Simulation summary

RbNaRuO4 (P21/m, No. 11)
functional: DFT (r2SCAN)
energy above hull: 59 meV/atom
cohesive energy: 4.20 eV/atom
density: 3.55 g/cm³

Rb3Ce3TiTe8 (R-3m, No. 166)
functional: r2SCAN+rVV10
energy above hull: 79 meV/atom
cohesive energy: 4.12 eV/atom
density: 4.79 g/cm³
formation energy with spin-orbit coupling: -1.412 eV/atom

Na2Mn3Cl8 (R-3m, No. 166)
functional: r2SCAN+U
energy above hull: 1 meV/atom
density: 2.61 g/cm³

Tl2HgSn3Cl8 (R3m)
functional: r2SCAN+rVV10
energy above hull: 154 meV/atom
cohesive energy: 2.88 eV/atom
density: 4.27 g/cm³
formation energy with spin-orbit coupling: -0.958 eV/atom

Sr2(PO4)I (P21/c, No. 14)
functional: DFT (r2SCAN)
energy above hull: 0.0 meV/atom
cohesive energy: 5.41 eV/atom
density: 4.13 g/cm³
formation energy with spin-orbit coupling: -2.958 eV/atom

Cs3Pr3NpS8 (R-3m)
functional: r2SCAN+rVV10
remark: 4f levels left out
energy above hull: 10 meV/atom
density: 4.42 g/cm³
net moment without 4f moments: 0.00 μB per formula unit

ZnMnAs2O7 (P21/c, No. 14)
functional: r2SCAN+U
energy above hull: 11 meV/atom
density: 4.71 g/cm³

HgCoCl4 (P-42c)
functional: r2SCAN+U+rVV10
energy above hull: 80 meV/atom
density: 4.18 g/cm³
formation energy with spin-orbit coupling: -0.834 eV/atom

CaGeS2 (P21/m)
functional: r2SCAN+rVV10
energy above hull: 97 meV/atom
cohesive energy: 4.42 eV/atom
density: 3.35 g/cm³

Hg2Ru2O7 (Fd-3m, No. 227)
functional: DFT (r2SCAN)
energy above hull: 0.0 meV/atom
cohesive energy: 3.90 eV/atom
density: 8.89 g/cm³
formation energy with spin-orbit coupling: -0.856 eV/atom

KAuBr2Cl2 (C2/c, No. 15)
functional: r2SCAN+rVV10
energy above hull: 0.0 meV/atom
cohesive energy: 2.73 eV/atom
density: 4.54 g/cm³
formation energy with spin-orbit coupling: -1.011 eV/atom

GdAlO3 (R-3c, No. 167)
functional: DFT (r2SCAN)
energy above hull: 10 meV/atom
cohesive energy: 6.80 eV/atom
density: 7.49 g/cm³
experiment: GdAlO3 (perovskite, Pnma): density = 7.44 g/cm³

Tl3AgTe2 (P21/c, No. 14)
functional: r2SCAN+rVV10
energy above hull: 0.0 meV/atom
cohesive energy: 2.83 eV/atom
density: 8.84 g/cm³
formation energy with spin-orbit coupling: -0.241 eV/atom
experiment: formation enthalpy = -149 kJ/mol (at 298 K, by electromotive force measurements)

BaPtO3 (P63mc, No. 186)
functional: DFT (r2SCAN)
energy above hull: 23 meV/atom
cohesive energy: 4.96 eV/atom
density: 8.07 g/cm³
formation energy with spin-orbit coupling: -1.730 eV/atom

(CH3NH3)2AgInBr6 (P-3, No. 147)
functional: r2SCAN+rVV10
energy above hull: 30 meV/atom
cohesive energy: 3.35 eV/atom
density: 3.61 g/cm³

Rb2Y2NpS6 (C2/m, No. 12)
functional: r2SCAN+rVV10
energy above hull: 3 meV/atom
cohesive energy: 5.16 eV/atom
density: 4.00 g/cm³
formation energy with spin-orbit coupling: -2.088 eV/atom

AsO2 (Pnma, No. 62)
functional: r2SCAN+rVV10
energy above hull: 0.0 meV/atom
cohesive energy: 4.20 eV/atom
density: 4.42 g/cm³

Na3Y3MoO8 (C2/m, No. 12)
functional: r2SCAN+U
energy above hull: 69 meV/atom
density: 4.38 g/cm³

CsK2I3 (Immm, No. 71)
functional: r2SCAN+rVV10
energy above hull: 30 meV/atom
cohesive energy: 2.86 eV/atom
density: 3.44 g/cm³
formation energy with spin-orbit coupling: -1.686 eV/atom

Ba3CaTc2N6 (P-3m1, No. 164)
functional: DFT (r2SCAN)
energy above hull: 0.0 meV/atom
cohesive energy: 5.00 eV/atom
density: 4.96 g/cm³

Ba3(CO3)Cl4 (Pnma)
functional: DFT (r2SCAN)
energy above hull: 0.0 meV/atom
cohesive energy: 5.23 eV/atom
density: 4.07 g/cm³

K2CuH3 (Cmce, No. 64)
functional: DFT (r2SCAN)
energy above hull: 5 meV/atom
cohesive energy: 2.32 eV/atom
density: 2.39 g/cm³

SrMgCu2H6 (C2/c, No. 15)
functional: DFT (r2SCAN)
energy above hull: 45 meV/atom
cohesive energy: 2.79 eV/atom
density: 3.82 g/cm³

Ac2CdN2Br2 (C2/m, No. 12)
functional: r2SCAN+rVV10
energy above hull: 12 meV/atom
cohesive energy: 4.63 eV/atom
density: 7.13 g/cm³
formation energy with spin-orbit coupling: -1.543 eV/atom

Pb2Zr3Se8 (C2/m, No. 12)
functional: r2SCAN+rVV10
energy above hull: 63 meV/atom
cohesive energy: 4.75 eV/atom
density: 5.94 g/cm³
formation energy with spin-orbit coupling: -1.195 eV/atom

Rb2LiCrBr6 (P-3m1, No. 164)
functional: r2SCAN+U+rVV10
energy above hull: 0.0 meV/atom
density: 4.06 g/cm³

Cr4WF12 (I4/mmm)
functional: r2SCAN+U
energy above hull: 239 meV/atom
density: 4.04 g/cm³

NaYbNiWO6 (P21, No. 4)
functional: r2SCAN+U
energy above hull: 19 meV/atom
density: 7.94 g/cm³

Ca2ZnPN (P21/m, No. 11)
functional: DFT (r2SCAN)
energy above hull: 16 meV/atom
cohesive energy: 3.82 eV/atom
density: 3.38 g/cm³

Na3In3TcO8 (R-3m, No. 166)
functional: DFT (r2SCAN)
energy above hull: 20 meV/atom
cohesive energy: 4.45 eV/atom
density: 5.45 g/cm³

Cu2C3N3H5I2 (P-1)
functional: r2SCAN+rVV10
energy above hull: 226 meV/atom
cohesive energy: 4.07 eV/atom
density: 3.56 g/cm³
formation energy with spin-orbit coupling: -0.045 eV/atom

Li2P2Se6 (C2/m)
functional: DFT (r2SCAN)
energy above hull: 31 meV/atom
cohesive energy: 3.02 eV/atom
density: 3.77 g/cm³